DFT results

With r²SCAN, we obtain for WCoRh2 in Amm2 a density of electronic states at εF of 0.48 per eV per atom.
Calculations on C14H8Cu2N14 in P2_1/c with r2SCAN+rVV10 yield a copper electric field gradient (Vzz) of -16.7 ×10²¹ V/m², a quadrupole asymmetry parameter for copper of 0.76, a magnitude of the Cu quadrupole coupling constant of 89.0 MHz and a Cu NQR frequency ν_NQR (highest line) of 48.6 MHz.
Calculations on Sr2Au3 in R-3m with r²SCAN yield a density of electronic states at εF of 0.49 per eV per atom.
With r2SCAN+rVV10, we obtain for P-3m1 Ag2BaS2(10-11) on F-43m AlAs(110) a work per unit area to separate the interface into two free surfaces of 0.54 J/m2, a minimum distance across the interface d_min of 2.27 Å and an interface dipole of -1.25 eV.
With HSE06 with spin–orbit coupling, we obtain for p-type carriers in Rb2AgPS4 in P-1 a 900 K Seebeck coefficient when doped to 1e+18 carriers per cubic centimeter of 779 μV K⁻¹, a 900 K Seebeck coefficient when doped to 1e+19 carriers per cubic centimeter of 581 μV K⁻¹, a 900 K Seebeck coefficient when doped to 1e+20 carriers per cubic centimeter of 382 μV K⁻¹ and a 900 K Seebeck coefficient when doped to 1e+21 carriers per cubic centimeter of 185 μV K⁻¹.
Calculations on BeSi4O9 in P4_2 with HSE yield a computed Eg^dir of 7.29 eV.
Calculations on YSc2Rh3Ni6 in C2/m with GAM yield an E_f of -0.33 eV atom⁻¹.
With r²SCAN, we obtain for NaNbSeS in P63mc (at 600 K) a median mean free path of heat-carrying phonons of 14 nm, a median velocity of the phonons responsible for heat conduction of 2.7 km/s and a median heat-carrier lifetime of 5.2 ps.
Calculations on amorphous Zn-Hf-O (cation ratio Zn:Hf = 80:20) with r²SCAN (remark: a learned potential made the glass) yield a static relative permittivity εr of 14.873.
Calculations on Ca3Al2Hf2SiO12 in I4_1/acd with PBEsol ΔSCF, scaled to measurement yield an estimated position of the lowest-energy 4f–5d absorption of trivalent cerium of 2.94 eV.
Calculations on Ti3Cr2 in I4/mmm with RPA@r2SCAN yield an E_f of 0.11 eV atom⁻¹.
Calculations on Rb2MgZn2Si2H10 in C2/c with r²SCAN yield a bulk modulus K of 24 GPa.